Computed values

compound; space group; case; theory; cell volume per atom [Å3/atom]; observed
BAlP2; R3m; -; rev-vdW-DF2; 16.1; -
CsCaAl6Ge2; #123; -; GGA-PBE; 24.5; -
MgGa; #88; -; GGA-PBE; 19.7; volume = 19.16 Å³/atom (diffraction)
K2HfS3; #193; -; r2SCAN+rVV10; 25.5; -
CsPbAs; #156; -; r2SCAN+rVV10; 37.1; -
LiMo2SbO8; #15; -; r²SCAN; 12.2; -
EuCo2Ni2B4; #81; -; GGA-PBE; 10.6; -
Zr3Ru2Pd; P-3m1; -; GGA-PBE; 17.9; -
cubic gallium antimonide; -; -2.4% (001) biaxial strain; PBE+D3; 28.6; -
TiO2 (titanium dioxide); #137; -; r²SCAN; 9.8; TiO2 (P42/mnm): volume = 10.41 Å³/atom (diffraction)
ZrF3 (zirconium trifluoride); #193; -; rev-vdW-DF2; 15.3; -
NaBaPo3; #63; non-spin-polarized; r2SCAN+rVV10; 40.7; -
hexagonal PtSn; -; -3.6% (0001) biaxial strain; GGA-PBE; 20.3; unstrained PtSn (P63/mmc): volume = 19.91 Å³/atom (diffraction)
Al2AsP; R-3m; -; PET-OMAD-S (machine-learned potential); 17.0; -
LiC6I; P3; -; r²SCAN; 14.6; -
ScAlN2; #166; -; GGA-PBEsol; 9.7; -
CsNiF4; I41/a; -; r2SCAN+U; 20.4; -
YCu4Zn; #187; -; GGA-PBE; 15.4; -
B2AsSb; #160; ε_[0001] = +3%, uniaxial; DFT-LDA; 15.7; -
CaLu2HfO6; #2; -; r2SCANh; 12.8; -
ThBe2B6; #71; -; r²SCAN; 9.1; -
TlLu6Sc5O18; #14; -; r²SCAN; 12.2; -
Li3Ru6Zn2P6; #107; -; r²SCAN; 14.7; -
U2NiC3; #129; -; r²SCAN; 12.7; -
Ba3Ge2C6H3; R3m; -; r²SCAN; 16.3; -
pyrite-type rhodium disulfide; -; -; GGA-PBEsol; 15.1; volume = 14.40 Å³/atom (diffraction)
rock-salt calcium selenide; #225; ε_[001] = +1%, uniaxial; GGA-PBE; 26.6; -
KNaCdTe2; #156; -; r²SCAN; 34.5; -
Li2ZnMo2N4; R-3m; -; GGA-PBEsol; 9.1; -
SrCdSi; P-6m2; -; GGA-PBE; 27.4; -
PaF5 (protactinium pentafluoride); #155; -; r²SCAN; 20.6; -
BaZn2Si2; #139; -; r²SCAN; 20.4; -